formula, space group, system, theory, remark, result, measured
P2TeS6, R3, "point defect V_S, site 9b at 0 0.68 0.14", r2SCAN+rVV10 with HSE06 band edges, "From another starting structure this defect rearranged the whole cell, so a lower form exists, its energies are upper limits, and its levels may be wrong", "zero-phonon line for electron capture in charge state -1 1.01 eV; E_rel (e⁻ capture at q = -1) 0.53 eV; avg. phonon energy (e⁻ capture at q = -1) 32 meV; lower bound on the electron–phonon coupling strength (Huang–Rhys S) for electron capture at defect charge -1 16.4; classical activation energy for non-radiative electron capture by a centre of charge -1 0.11 eV; free-to-bound emission peak (radiative electron capture, initial q = -1) 0.49 eV", -
MgNbNi2, P4/mmm, -, DFT (r2SCAN), -, interband imaginary permittivity ε″ at 3 eV 16; interband imaginary permittivity ε″ at 5 eV 11, -
IrSbTe, P213, -, DFT (r2SCAN), -, Fröhlich binding energy for holes 4 meV; Fröhlich binding energy for electrons 8 meV, -
Sr4Hf3SnO12, P-1, Sn vacancy, r2SCAN with HSE06 band edges, -, zero-phonon line for electron capture in charge state 0 4.01 eV; E_rel (e⁻ capture at q = 0) 3.32 eV; avg. phonon energy (e⁻ capture at q = 0) 47 meV; lower bound on the electron–phonon coupling strength (Huang–Rhys S) for electron capture at defect charge 0 71.3; classical activation energy for non-radiative electron capture by a centre of charge 0 0.04 eV, -
cesium cerium mercury telluride CsCeHgTe3, Cmcm, -, r2SCAN+rVV10 shifted to the HSE06 gap, -, "refractive index along the a axis at 589 nm 2.79; index of refraction for b-polarized light (589 nm) 2.60; n (E ∥ c, λ = 589 nm) 2.86", -
Er(ClO4)3·H2O, P-1, -, DFT (r2SCAN), -, Bader volume averaged over Er sites 12.3 Å^3; Bader volume averaged over H sites 2.1 Å^3; Bader volume averaged over Cl sites 5.1 Å^3; Bader volume averaged over O sites 15.4 Å^3, -
MgAl2Si6O16, P1, free holes, r2SCAN+SOC, "The holes are so heavy that they may hop rather than move in bands, which the calculation assumes", maximum S²σ/τ at 300 K 2.6 ×10¹⁰ W/(m K² s); maximum S²σ/τ at 600 K 2.6 ×10¹⁰ W/(m K² s); maximum S²σ/τ at 900 K 2.9 ×10¹⁰ W/(m K² s), -
K2NaSbO4, I-4, -, RS-DDH, -, calculated smallest direct gap 6.065 eV, -
BaCa3Pt, Pm-3m, -, DFT (r2SCAN), -, plasma frequency 2.69 eV; √⟨v_F²⟩ 4.10 ×10⁵ m/s; product of electrical resistivity ρ and carrier mean free path λ 29.7 ×10⁻¹⁶ Ω m²; current spin polarisation P -7 %, -
MnF2(100) with a MoSi2(001) overlayer, -, -, r2SCAN+rVV10 with HSE06 band edges, this method failed a lab check: a barrier's change between two metals on one substrate, electron injection barrier 2.38 eV; hole injection barrier 2.44 eV, -
NpHAt2, R3m, -, r2SCAN+rVV10, -, closest Np–H contact distance 2.40 Å; closest H–At contact distance 3.27 Å; closest Np–At contact distance 3.29 Å, -
nickel indium chromium selenide NiInCr4Se8, F-43m, -, DFT (r2SCAN), -, maximum local moment m_max 2.92 Bohr magnetons; J_s 0.00 T; E(lowest non-FM order) − E(FM) -32 meV per magnetic atom, -
NaNi4Cd8 intermetallic, I4/mmm, -, DFT (r2SCAN), -, cell volume per atom 17.8 Å3/atom, -
ScVO4, P2/c, -, DFT (r2SCAN), -, band gap E_g neglecting spin-orbit coupling (r2SCAN) 2.22 eV, "ScVO4 (I41/amd): optical gap 3.49 eV (77 K, lowest band of the luminescence excitation spectrum)"
lanthanum rhodium antimonide LaRh2Sb, R-3m, -, DFT (r2SCAN), -, modulus of rigidity (G) 26.5 GPa; Young modulus 72.9 GPa; Poisson's ratio σ 0.37; mass per unit volume 8.93 g/cm^3; bulk modulus (K) 93.5 GPa; universal anisotropy factor A_U 1.9, -
EuCu(SeO3)2, C2/c, -, DFT (r2SCAN), -, ΔH_f -1.46 eV atom⁻¹, -
BiS2, C2/m, -, r2SCAN+rVV10, -, electron effective mass 0.36 m₀, -
francium scandium oxide FrScO2, Pna21, -, r2SCAN+SOC, -, spin splitting ΔE_VB 0.00 meV; spin-orbit-induced spin splitting in the conduction band 0.00 meV, -
a-HfO2 with a HfMo metal gate, -, -, r2SCAN with HSE06 band edges, a learned potential made the glass; doubtful, hole injection barrier 4.366 eV, -
terbium nickel oxide Tb2Ni2O7, Fd-3m, -, r2SCAN+U, 4f levels left out, calculated direct gap E_g^dir 0.97 eV; calculated E_g (with SOC) 0.81 eV, -
titanium vanadium indium nitride Ti3VIn2N2, P3m1, -, DFT (r2SCAN), -, "occupation n_3d per Ti atom 2.7; titanium 3d band centre (filled states only, Fermi level at zero) -2.54 eV; occupation n_3d per V atom 3.7; vanadium 3d band centre (filled states only, Fermi level at zero) -2.27 eV; occupation n_5s per In atom 1.1; indium 5s band centre (filled states only, Fermi level at zero) -6.07 eV", -
InAsSe, Pnma, -, hybrid DFT (HSE06), -, calculated direct gap E_g^dir 1.19 eV; calculated E_g (with SOC) 1.16 eV, -
calcium magnesium nickel oxide CaMg30NiO32, P4/mmm, -, r2SCAN+U, -, modulus of rigidity (G) 130 GPa; Young modulus 309 GPa; Poisson's ratio σ 0.19; mass per unit volume 3.68 g/cm^3; bulk modulus (K) 166 GPa; universal anisotropy factor A_U 0.13, -
barium zinc oxide Ba2ZnO3, Immm, +1% uniaxial strain along [100], GLLB-SC, doubtful, m_h* (harmonic average over directions) 1.659 m₀, -
Zr2Ta4C3P3, C2/c, -, DFT (r2SCAN), -, "plasma frequency 3.70 eV; √⟨v_F²⟩ 5.65 ×10⁵ m/s; product of electrical resistivity ρ and carrier mean free path λ 21.1 ×10⁻¹⁶ Ω m²; lowest Drude plasma frequency 3.36 eV; ω_p,max 3.86 eV; ρλ product along the best axis 19.2 ×10⁻¹⁶ Ω m²", -
Cu(111) on BaWO4(101) (scheelite structure), -, -, r2SCAN+rVV10, this method failed a lab check: a work of adhesion's change between two substrates, "ideal work of separation (W_sep) 0.490 J m⁻²; effective work of adhesion min(W_sep, 2γ_metal) 0.486 J m⁻²; Young–Dupré contact angle 138 degrees", -
barium indium antimonide Ba3In2Sb4, Pnnm, -, HSE06 with spin-orbit coupling, -, calculated energy gap 0.27 eV, -
NaInW2O8, P2/c, -, DFT (r2SCAN), -, stiffness matrix element C44 64.1 GPa; stiffness matrix element C55 49.8 GPa; stiffness matrix element C66 31.6 GPa; stiffness matrix element C15 0.2 GPa; stiffness matrix element C25 -16.6 GPa; stiffness matrix element C35 14.4 GPa, -
CaSc2In3, P4/mmm, -, HSE12s, -, density of states within about 0.4 eV of the Fermi energy 0.523 states/eV per atom, -
ScGe3Te6, P-1, -, r2SCAN+rVV10, -, calculated energy gap 0.51 eV, -
Heusler Co2FeGe, Fm-3m, -, DFT (r2SCAN), -, J_s 1.51 T; spin polarization at E_F 100 %, net moment 1.44 μB/atom
tetragonal W5Si3, -, -, DFT (r2SCAN), -, bulk elastic modulus 288 GPa, -